DFT results

Formula & Symmetry & Case & Functional & Remark & Result & experiment \\
\hline
hexagonal GaPt$_4$La & P$\bar{6}$m2 & - & DFT-r2SCAN & - & E$_{hull}$ 78 meV per atom; atomisation energy per atom 5.82 eV atom⁻¹; DOS at the Fermi level 0.46 per eV per atom; γ$_{band}$ 6.48 mJ/(mol K²); mass per unit volume 14.7 g/cc; ΔE$_f$ with SOC -0.878 eV atom⁻¹ & - \\
WRu3 & I4/mmm & (100) surface, 3.8 Å film & PBEsol+DMFT & - & electronic heat capacity coefficient 19.880 mJ/(mol K²) & - \\
monoclinic TcRuLi$_4$O$_6$ & C2 & - & DFT-r2SCAN & - & Cv (T = 50 K) 16 J/(mol K); Cv (T = 100 K) 67 J/(mol K); Cv (T = 200 K) 170 J/(mol K); Cv (T = 298 K) 224 J/(mol K); Cv (T = 600 K) 277 J/(mol K); Cv (T = 1000 K) 290 J/(mol K) & - \\
rhombohedral As$_8$Te$_3$ & R$\bar{3}$m & - & r2SCAN+rVV10 & - & E$_{hull}$ 46 meV per atom; atomisation energy per atom 2.87 eV atom⁻¹; DOS at the Fermi level 0.08 per eV per atom; γ$_{band}$ 2.0 mJ/(mol K²); mass per unit volume 6.06 g/cc; ΔE$_f$ with SOC 0.044 eV atom⁻¹ & - \\
hexagonal Rh$_6$CaSi$_3$As & P$\bar{6}$m2 & - & r2SCAN, quasi-harmonic to first order, at constant pressure, with the electrons' part, if any & - & r2SCAN isobaric heat capacity at room temperature 256 J/(mol K) & - \\
tetragonal CuFeGe$_4$ & I4/mcm & - & DFT-r2SCAN & - & E$_{hull}$ 195 meV per atom; atomisation energy per atom 3.83 eV atom⁻¹; DOS at the Fermi level 0.38 per eV per atom; γ$_{band}$ 5.34 mJ/(mol K²); mass per unit volume 7.65 g/cc & - \\
Cr2CuN & Pmmn & - & PBEsol+DMFT & - & electronic heat capacity coefficient 14.120 mJ/(mol K²) & - \\
cubic IrLaSi & P2$_1$3 & - & PBEsol + SOC & - & superconducting gap Δ 0.019 meV; London penetration depth λ$_L$ 110 nm; SC coherence length (ξ) 2600 nm; Sommerfeld constant γ including the electron-phonon factor (1 + λ) 3.5 mJ/(K² mol of formula units); electronic density of states N(E$_F$) for both spin directions 0.35 per eV per atom; unscreened plasma frequency 2.2 eV & Sommerfeld coefficient 2.799 mJ/(mol K²) (at a low temperature, from the heat capacity, on a polycrystal) \\
1T-niobium ditelluride (NbTe2) & - & - & PBEsol+DMFT & - & electronic heat capacity coefficient 5.934 mJ/(mol K²) & NbTe2 (C2/m): Sommerfeld coefficient 3 mJ/(mol K²) \\
orthorhombic PdTiSi & Pnma & - & PBEsol+DMFT & - & electronic heat capacity coefficient 0.984 mJ/(mol K²) & - \\
Zr3Cu2Zn7 & R-3m & - & DFT-r2SCAN & - & E$_{hull}$ 18 meV per atom; atomisation energy per atom 3.22 eV atom⁻¹; DOS at the Fermi level 0.45 per eV per atom; γ$_{band}$ 12.7 mJ/(mol K²); mass per unit volume 7.65 g/cc & - \\
Nb2Mn3Al & P4/mmm & on the lattice of V2Mn3Al & PBEsol+DMFT & - & electronic heat capacity coefficient 30.252 mJ/(mol K²) & - \\
cubic Ga$_7$Pt$_3$ & Im$\bar{3}$m & - & DFT-r2SCAN & - & lattice vibrational entropy at 50 K 49 J/(mol K); lattice vibrational entropy at 100 K 146 J/(mol K); lattice vibrational entropy at 200 K 291 J/(mol K); lattice vibrational entropy at 298 K 385 J/(mol K); lattice vibrational entropy at 600 K 555 J/(mol K); lattice vibrational entropy at 1000 K 682 J/(mol K) & - \\
amorphous B61C21N18 at 2.033 g/cm³ & - & - & r2SCAN+rVV10 & a learned potential made the glass & vibrational entropy (300 K) 0.909 k_B per atom; zero-point energy 134 meV per atom & - \\
orthorhombic In$_2$RhSm & Cmcm & - & DFT-r2SCAN & - & E$_{hull}$ 0.0 meV per atom; DOS at the Fermi level 0.53 per eV per atom; γ$_{band}$ 5.04 mJ/(mol K²); mass per unit volume 9.07 g/cc & - \\
hexagonal Al$_2$Rh$_3$Y & P6/mmm & - & DFT-r2SCAN & - & E$_{hull}$ 124 meV per atom; atomisation energy per atom 5.55 eV atom⁻¹; DOS at the Fermi level 0.47 per eV per atom; γ$_{band}$ 6.72 mJ/(mol K²); mass per unit volume 7.48 g/cc & - \\